Simulation summary

melt-quenched amorphous O66.67Hf33.33, S(O) defect by HSE06 (remark: this method missed its lab check; a learned potential made the glass) => trap level σ over sites (vertical transition +1 → +2, energies from E_v) 0.52 eV, trap level σ over sites (vertical transition +1 → 0, energies from E_v) 0.47 eV, trap level σ over sites (vertical transition 0 → +1, energies from E_v) 0.15 eV, trap level σ over sites (vertical transition -1 → 0, energies from E_v) 0.23 eV
Li2CaOsO6 [P21/c] by r2SCAN + SOC => VB spin splitting 0.00 meV, linear-in-k valence-band spin-splitting parameter 0.00 eV Å, spin-orbit-induced spin splitting in the conduction band 0.00 meV, spin-splitting coefficient α for conduction electrons 0.00 eV Å
CdCl2(0001) with a BiOCl(001) overlayer by r2SCAN+rVV10 => interface separation energy 0.182 J/m², smallest cross-interface atomic separation 3.40 angstrom, dipole potential step across the interface 0.0295 eV
TiTa2Mo [P4/mmm] by r2SCAN => density 12.2 g/cm^3
YScMg2Pd4 [R-3m] by r2SCAN (remark: metallic, and in good metals electrons carry most of the heat) => B/G 3.38, longitudinal acoustic velocity 4.45 km s⁻¹, v_t 2.05 km s⁻¹, mean acoustic wave velocity 2.31 km s⁻¹, Debye temperature 263 K, κ_min 0.69 W/mK
Zn4SSeTe2 [Pmm2] by PBEsol => lowest zone-center optical phonon frequency (negative if imaginary) -105.3 cm⁻¹
kermesite (Sb2OS2) [P-1], vanadium at the Sb position, on the 2i (0.04, 0.67, 0.13) site by r2SCAN+rVV10 with HSE06 band edges (remark: further charges may be stable) => ZPL position for hole capture by a center of charge 0 1.05 eV, structural relaxation energy after a defect of charge 0 captures a hole 0.63 eV, mean phonon energy ħω for hole capture at q = 0 51 meV, lower-bound estimate of the Huang–Rhys parameter S for hole trapping in charge state 0 12.3
Zr3MoN4 [Pm-3m] by r2SCAN => maximum local magnetic moment 1.10 μB, magnetic polarization J 0.21 T, absolute spin polarisation at the Fermi level 13 %, energy change from FM to the most stable non-FM ordering 35 meV per magnetic atom
Cs3Mg2GeBr9 [P-3m1] by r2SCAN+rVV10 => E_hull 32 meV/atom, cohesive energy 3.21 eV atom⁻¹, density 4.35 g/cm^3
Mn3(PO4)2 [P-1] by r2SCAN+U shifted to the HSE06 gap => principal index of refraction at λ = 589 nm with vibration direction 31° from c 1.70, refractive index at 589 nm in a direction 10° from the b axis 1.73, index of refraction at 589 nm along a principal axis tilted 45° from a 1.73
SrYPd2P2 [P-3m1] by r2SCAN => distance between the nearest palladium and phosphorus atoms 2.40 angstrom, distance between the nearest yttrium and phosphorus atoms 3.04 angstrom, distance between the nearest strontium and palladium atoms 3.25 angstrom
LiInI4 [P21/c] by r2SCAN+rVV10 => bulk modulus 12 GPa
BaCdOSe [P63mc], ε_biax = -0.75% in the (0001) plane by r2SCAN => theoretical band-gap energy 2.14 eV
VCrRuAl [F-43m] by r2SCAN (remark: metallic, and in good metals electrons carry most of the heat) => B/G 1.62, longitudinal acoustic velocity 6.88 km s⁻¹, v_t 4.01 km s⁻¹, mean acoustic wave velocity 4.44 km s⁻¹, Debye temperature 556 K, κ_min 1.5 W/mK
YCo2GaC [Cmcm] by HSE06 => theoretical band-gap energy 0.00 eV
SrRh6Sn3Sb [P-6m2] by r2SCAN => hyperbolic bandwidth 0.00 eV, ⟨ε_2^inter⟩ (800–2500 nm) 34
TiAl3(112)/TaON(100) Schottky contact by r2SCAN+rVV10 with HSE06 band edges (remark: this method failed a lab check: a barrier's change between two metals on one substrate) => Schottky barrier height for electrons 0.29 eV, Schottky barrier height for holes 2.78 eV
MgMnPd14 [P4/mmm] by r2SCAN => average QTAIM charge of Mg 1.62 e, average QTAIM charge of Mn 0.98 e, average QTAIM charge of Pd -0.19 e
Ba3Sb2 [I-42d] by r2SCAN+rVV10 shifted to the HSE06 gap => theoretical onset energy in excess of the band gap E_g 0.19 eV, direct absorption edge (α = 10 μm⁻¹) 1.91 eV, direct absorption coefficient at 589 nm 23 per μm, maximum theoretical PV efficiency for a 0.5-micrometer-thick absorber (direct absorption only) 16.9 %
MgB2O(OH)6 [P42/n] by r2SCAN shifted to the HSE06 gap => long-wavelength refractive index 1.55, clamped-ion dielectric permittivity ε(∞) 2.41, refractive index n (λ = 589 nm) 1.56, double refraction at long wavelengths 0.004, birefringence value (Δn) at λ = 589 nm 0.004, Abbe no. 98; vs experiment: MgB2O(OH)6 (pinnoite, P42): size of the birefringence = 0.01 (single crystal, at 589 nm); MgB2O(OH)6 (pinnoite, P42): refractive index = 1.565 (at 589 nm, single tabulated value)
PtSi3P2 [P1], P vacancy, site 1a at 0.94 0.56 0.6, in the growth that favours it most by r2SCAN with HSE06 band edges => defect formation energy at mid-gap 2.55 eV
B20 CoSi, As as a dilute alloying solute by r2SCAN (remark: it replaces Si; with a chemical potential of -0.96 eV for the replaced atom) => solution energy referenced to the solute's elemental chemical potential 0.64 eV
Au [Fm-3m] by SCAN => polycrystalline shear modulus G 15.1 GPa, E_iso 44.1 GPa, Poisson's ratio of a randomly oriented polycrystal 0.456, single-crystal elastic constant C11 179 GPa, single-crystal elastic constant C12 162 GPa, single-crystal elastic constant C13 162 GPa; vs experiment: shear modulus = 27 GPa (fcc), Young's modulus = 82.7 GPa (wrought), Poisson's ratio = 0.44 (polycrystal, 295 K), C11 = 186 GPa (fcc, single crystal, 298 K), C12 = 161 GPa (single crystal, 298 K)
Ba3CeTh2P6 [C2/m] by r2SCAN+rVV10 => distance between the nearest cerium and phosphorus atoms 2.90 angstrom, distance between the nearest thorium and phosphorus atoms 2.93 angstrom, distance between the nearest barium and phosphorus atoms 3.27 angstrom